First-principles data

## RbBiCl₂F₂ in P2₁/m
hybrid DFT (HSE06) results
computed electronic band gap: 4.99 eV

## Hg(SCN)₂ in C2/m
r2SCAN+D4 results
remark: without LO-TO splitting
highest phonon wavenumber at q = 0 (without LO–TO splitting): 2140 cm⁻¹
lab value: highest zone-centre phonon 2112 cm⁻¹ (Raman spectroscopy)

## Ti₂Cd in I4/mmm
DFT-PBEsol results
minimum optical phonon frequency ω_min at the Γ point (imaginary modes negative): 107.9 cm⁻¹
basal-plane ρ_e-ph at 300 K: 35.36 uOhm cm
phonon resistivity ρ_ph parallel to c at T = 300 K: 37.23 uOhm cm
electron-phonon coupling parameter: 0.411
conduction-electron mean free path at 300 K: 6.724 nm

## AuCu3-type YIn₃, biaxially strained by -0.5% in the (001) plane
PET-OMat-S (machine-learned potential) results
atomic volume: 25.2 Å³ per atom
lab value: unstrained YIn3 (Pm-3m): volume 24.33 Å³/atom (diffraction)

## BPS₄ in I4̄
DFT-PBEsol results
E_form: -0.33 eV per atom

## Ba₂ZnCl₆ in Pc
a hybrid's calculation of manganese's light (HSE06 ΔSCF on r2SCAN+U's structure, scaled to measurement) results
Mn²⁺ photoluminescence (PL) energy: 1.83 eV

## HfSe₂ in P3̄m1, P incorporated on the Se sublattice, -3% biaxial strain in the (0001) plane, 1/18 doping
PBE+D3(BJ) results
energy of substitution: 1.68 eV

## Ce₂N₂S in P3̄m1, temperature: 300
DFT (r2SCAN) results
four-phonon scattering rate of heat-carrying phonons normalized to their total rate at 300 K (Boltzmann equation, r2SCAN functional): 4 %
κ-weighted median phonon MFP (r2SCAN, BTE, 300 K): 68.2 nm

## NaCrSi2O6 in C2/c
r2SCAN+U results
crystallographic density D_x: 3.59 g/cm³
lab value: density 3.605 g/cm³ (ureyite (diopside type), 298 K, X-ray diffraction)

## PbMgSiO₄ in P1
DFT-PBE results
magnetization M: 0.00 Bohr magnetons per atom

## chalcopyrite AgAlTe₂
PET-OMAD-S (machine-learned potential) results
atomic volume: 30.0 Å³ per atom
lab value: volume 29.31 Å³/atom (diffraction)

## Rb₂LuInBr₆ in Pc
hybrid DFT (HSE06) results
computed minimum direct band gap: 4.41 eV

## YRh₂Zn₃ in P6/mmm
r2SCAN+rVV10 results
atomic volume: 16.3 Å³ per atom

## MgSc2C2 in P-3m1
LDA (VWN) results
D(E) averaged from about 0.2 eV below to about 0.2 eV above E_F: 0.061 states/eV per atom

## Pb₄Te₃S in Pm3̄m
DFT (LDA) results
remark: doubtful: the cell and its end members may not have kept one structure
mixing energy relative to PbTe and PbS in the Fm3̄m structure: 61.52 meV atom⁻¹

## FePO4 in C2
DFT (r2SCAN) results
computed electronic band gap: 2.48 eV

## SrPd₂Al₂ in I4/mmm
DFT-PBEsol results
ω_ln: 9.3 meV
clean-limit London penetration depth: 42 nm
intrinsic coherence length ξ_0: 1196 nm
λ_ep⟨(ħω)²⟩: 133 meV²

## MgCd₄ZnTe₆ in Cm, Sb incorporated on the Cd sublattice (site 4 of 4), substituted fraction x = 1/12
DFT-PBE results
energy of substitution: 2.15 eV

## BaYb₂As₂ in P3̄m1
DFT (r2SCAN) results
magnetization M: 0.00 Bohr magnetons per atom

## KCaBi in Pnma
DFT (r2SCAN) results
magnetization M: 0.00 Bohr magnetons per atom

## Ba2CuSi in P63/mmc
DFT (r2SCAN) results
E_form: -0.32 eV per atom

## TlCd in P4/mmm
AM05 results
D(E) averaged from about 0.4 eV below to about 0.4 eV above E_F: 0.420 states/eV per atom

## I in I41/amd
DFT-PBE results
computed electronic band gap: 0.00 eV
lab value: I2 (orthorhombic): band gap 1.3 eV (approximate value)

## MgPdP in F4̄3m
DFT (r2SCAN) results
magnetization M: 0.00 Bohr magnetons per atom

## Pd2PbSn3 in R3m
DFT (r2SCAN) results
E_form: -0.30 eV per atom

## CsMnCrTe₂ in Cccm, transition: Néel
r2SCAN fit to orders, Monte Carlo results
Néel point from a spin-model fit to magnetic orders: 537 K

## Ba₄S₃O in Pm3̄m
DFT-PBEsol results
E_form: -2.13 eV per atom

## RhIr₄CuIn₂B₂ in P4/mbm
a learned potential, on slabs that it relaxed and DFT didn't results
mean surface energy γ of the equilibrium morphology (slabs relaxed by ML force field, not by DFT): 2.11 J m-2
surface area share of the dominant form in the equilibrium morphology (slabs relaxed by ML potential, not DFT): 41 %
equilibrium crystal shape (ECS) flatness (slabs relaxed by ML potential, not DFT): 1
elongation of the Wulff construction from slabs optimized with a machine learning interatomic potential but not with DFT: 1.1
sphericity Ψ of the Wulff construction from slabs optimized with a machine-learned interatomic potential and not with DFT: 0.96

## Li₄Ba₃Si₂N₆ in C2/m
hybrid DFT (HSE06) results
computed minimum direct band gap: 2.71 eV

## OsOCl4 in I4
DFT-PBE results
atomic volume: 34.1 Å³ per atom

## CaGaAlAs₂ in P6₃mc
G0W0 from r2SCAN results
lowest direct QP gap from one-shot GW starting from r2SCAN: 1.45 eV
offset of the smallest direct gap above the band gap in G0W0 starting from r2SCAN: 0.41 eV

## defect chalcopyrite ZnIn₂Se₄
hybrid DFT (HSE06) results
computed minimum direct band gap: 1.94 eV
lab value: smallest direct gap 1.82 eV (thiogallate, 300 K, optical)